First-principles data

Q: What does r²SCAN give for W2Zr2N3 (C2/m) (-1.6% uniaxial strain along [100])?
A: The volume per atom is 12 Å3/atom.

Task: estimate the r²SCAN+U+rVV10 result for MgNiO2H2Cl2 (P3m1).
Answer: volume per atom 12 Å3/atom

Task: estimate the r²SCAN result for La2Mg3N4 (P21/m).
Answer: volume per atom 16 Å3/atom

Task: estimate the r²SCAN result for GaCu4Ni4 (I4/mmm).
Answer: volume per atom 11 Å3/atom

Task: estimate the r²SCAN result for Mg2BN2Cl (R-3m).
Answer: volume per atom 13 Å3/atom
In the lab, Mg2BN2Cl (Pbca) shows a volume of 14.26 Å³/atom (diffraction).

Task: estimate the r²SCAN result for ordered Cs0.875Li0.125Si (Pa-3).
Answer: volume per atom 38 Å3/atom

Q: What does rVV10 give for Sr2SI2 (R-3m)?
A: The volume per atom is 37 Å3/atom.

Q: What does GGA-PBEsol give for AuSrBaP (F-43m)?
A: The volume per atom is 27 Å3/atom.

Task: estimate the r²SCAN result for Au3Pt2Ca (P6/mmm).
Answer: volume per atom 20 Å3/atom

Task: estimate the r²SCAN+rVV10 result for Cr2Se9 (C2/c).
Answer: volume per atom 25 Å3/atom

Task: estimate the PBEsol+D3 result for Ga2SeS (R3m).
Answer: volume per atom 22 Å3/atom

Q: What does r²SCAN+rVV10 give for InScSe2 (P63/mmc) (+2% biaxial strain in the (0001) plane)?
A: The volume per atom is 26 Å3/atom.

Q: What does GGA-PBEsol give for SnSc2CaO6 (R3)?
A: The volume per atom is 12 Å3/atom.

Q: What does HSE give for AlRh2La2Si (P4mm)?
A: The volume per atom is 22 Å3/atom.

Q: What does r²SCAN give for CuAgPO4 (Pbca)?
A: The volume per atom is 12 Å3/atom.
In experiments on it, the volume is 12.03 Å³/atom (diffraction).

Q: What does r²SCAN give for Ni3Ca6LiO12 (C2)?
A: The volume per atom is 11 Å3/atom.

Q: What does r²SCAN give for FeCr2B2 (P4/mbm)?
A: The volume per atom is 9 Å3/atom.

Task: estimate the MACE-MPA-0+D3(BJ) (machine-learned potential) result for BiInKCs (R3m) (at 2 GPa).
Answer: volume per atom 38 Å3/atom

Q: What does GGA-PBEsol give for Zn4O3Se (I-42m)?
A: The volume per atom is 14 Å3/atom.

Q: What does r²SCAN give for LaV3SiBi (P-6m2)?
A: The volume per atom is 21 Å3/atom.

Q: What does r²SCAN+rVV10 give for Bi4As3S (Pm)?
A: The volume per atom is 27 Å3/atom.

Q: What does r²SCAN+rVV10 give for AcSb3S6 (P21/m)?
A: The volume per atom is 26 Å3/atom.

Q: What does GGA-PBEsol give for SnLiRbCl6 (P312) (-0.8% biaxial strain in the (0001) plane)?
A: The volume per atom is 29 Å3/atom.

Task: estimate the GGA-PBEsol result for Zn2PdBa (R-3m) (+1.2% biaxial strain in the (0001) plane).
Answer: volume per atom 24 Å3/atom

Q: What does rVV10 give for Mg3BN3 (P4/mmm) (-2% biaxial strain in the (001) plane)?
A: The volume per atom is 11 Å3/atom.
Experimentally, unstrained Mg3BN3 (P63/mmc) has a volume of 12.46 Å³/atom (diffraction).

Task: estimate the r²SCAN result for Ni5Sc2As3 (Cmc21).
Answer: volume per atom 14 Å3/atom

Q: What does r²SCAN give for Ga3RhDy2 (Cm)?
A: The volume per atom is 20 Å3/atom.

Task: estimate the r²SCAN+D4 result for GeSeS (Pmmn).
Answer: volume per atom 24 Å3/atom

Q: What does OFR2 give for SnTi2N (P63/mmc)?
A: The volume per atom is 14 Å3/atom.

Task: estimate the r²SCAN result for CoLa5 (C2/m).
Answer: volume per atom 33 Å3/atom

Q: What does PET-OMat-S (machine-learned potential) give for FeB2 (Pmmn)?
A: The volume per atom is 8 Å3/atom.
When FeB2 (P6/mmm) is measured, the volume is 8.12 Å³/atom (diffraction).

Task: estimate the r²SCAN+U result for Ti6O11 (P-1).
Answer: volume per atom 12 Å3/atom
In the lab, Ti6O11 (C2/m) shows a volume of 11.48 Å³/atom (diffraction).